Computed values

tetragonal BiOCl (space group P4/nmm); r2SCAN+rVV10; cell volume per atom: 18.6 Å^3/atom [expt.: volume = 18.49 Å³/atom (293 K, diffraction)]
Ag2HgSnSTe3 (space group #8), pressure: 6 GPa; GGA-PBEsol; cell volume per atom: 26.1 Å^3/atom